{"formula": "cesium tetrafluoroaurate(III)", "sg": "P4/mbm, tetragonal", "xc": "r2SCAN", "formation energy [eV per atom]": -1.95}
{"formula": "D03-ordered triiron aluminide", "xc": "r2SCAN", "formation energy [eV per atom]": -0.14, "observed": "formation enthalpy = -78 kJ/mol (assessed experimental data)"}
{"formula": "HgTiO3", "sg": "R3c", "xc": "r2SCAN", "electronic permittivity by r2SCAN": 7.00}
{"formula": "MgCu2", "sg": "Fd-3m, cubic", "xc": "PBEsol", "electron-phonon coupling constant λ": 0.225, "electrons' mean free path at 300 K [nm]": 19.31}